Hf2TaAlC2 in P6_3/mmc, no. 194 | DFT (r2SCAN) | ρ_calc 11.22 g/cm3 | decomposition energy ΔE_d (compound minus competing phases) 36 meV atom⁻¹ | cohesive energy (E_coh) 7.39 eV atom⁻¹ | D(E_F) 0.33 per eV per atom
Sr2Pd2Cd in Immm, no. 71 | DFT (r2SCAN) | elastic shear modulus 23 GPa | E 60 GPa
Cs2Ag3CeF12 in C2, no. 5 | r2SCAN shifted to the HSE06 gap | calculated energy difference ΔE (absorption onset minus band gap) 0.09 eV | threshold energy for direct absorption of 10 per micrometer 2.67 eV | α at 589 nm (direct transitions only) 0.00 per μm | maximum theoretical PV efficiency for a 0.5-micrometer-thick absorber (direct absorption only) 9.2 %
amorphous Sb25Te40Se35 | r2SCAN with HSE06's shift (remark: a learned potential made the glass) | RI at 1550 nm 4.223
calcite-type cadmium(II) carbonate | DFT (r2SCAN) | O quadrupolar coupling constant C_Q (absolute value) 7.49 MHz | position of the highest-frequency peak in the oxygen NQR spectrum 1.99 MHz
MoCrPt6 in P4/mmm, no. 123 | DFT (r2SCAN) | Mo-site field-gradient asymmetry parameter 0.00 | principal EFG component V_zz at the Cr site -1.55 ×10²¹ V/m² | Cr-site field-gradient asymmetry parameter 0.00
SrTi2O5 in Cmcm, no. 63 | DFT (r2SCAN) | atomic volume 12.2 Å^3/atom; vs observed: SrTi2O5 (Cmm2): volume 24.65 Å³/atom (diffraction)
α-krypton(II) fluoride in I4/mmm, no. 139, at p = 4 GPa | r2SCAN+D3(BJ) (remark: doubtful) | harmonic mean of the directional hole effective masses 2.054 m_0